Y₃Ru₂In (space group P4/mmm), (110) in-plane biaxial strain of -1%
functional: PBEsol+DMFT
electronic specific heat coefficient C_el/T: 7.794 mJ/(mol K²)

HfNb3Co8Al4 (space group Pm-3m)
functional: PBEsol+DMFT
electronic specific heat coefficient C_el/T: 106.86 mJ/(mol K²)

BaPd₂SnSb (space group P4/nmm), (100) facet, 4.7 Å slab
functional: PBEsol+DMFT
electronic specific heat coefficient C_el/T: 9.635 mJ/(mol K²)

Hf2TiAlC4 (space group Pmmm)
functional: PBEsol+DMFT
electronic specific heat coefficient C_el/T: 7.520 mJ/(mol K²)

LaCr₁₂ (space group I4/mmm)
functional: PBEsol+DMFT
electronic specific heat coefficient C_el/T: 36.98 mJ/(mol K²)

orthorhombic MnAl₆, -2.25% uniaxial deformation along [001]
functional: PBEsol+DMFT
electronic specific heat coefficient C_el/T: 5.628 mJ/(mol K²)

NiGeN₂ (space group P6₃/mmc)
functional: PBEsol+DMFT
electronic specific heat coefficient C_el/T: 2.840 mJ/(mol K²)

NiPSe (space group P3m1)
functional: PBEsol+DMFT
electronic specific heat coefficient C_el/T: 2.829 mJ/(mol K²)

CoCu (space group P4/nmm), 10 GPa
functional: PBEsol+DMFT
electronic specific heat coefficient C_el/T: 25.20 mJ/(mol K²)

L12 Ni₃In
functional: PBEsol+DMFT
electronic specific heat coefficient C_el/T: 26.240 mJ/(mol K²)
expt.: Ni3In (P63/mmc): Sommerfeld coefficient 51.6 mJ/(mol K²) (with the phonons' share taken from Ni₃Sn, at a low temperature, from the heat capacity, on a sintered polycrystal)

LaYCu2O6 (space group R32)
functional: PBEsol+DMFT
electronic specific heat coefficient C_el/T: 5.68 mJ/(mol K²)

TaNb₂Au₃ (space group P4/mmm)
functional: PBEsol+DMFT
electronic specific heat coefficient C_el/T: 12.714 mJ/(mol K²)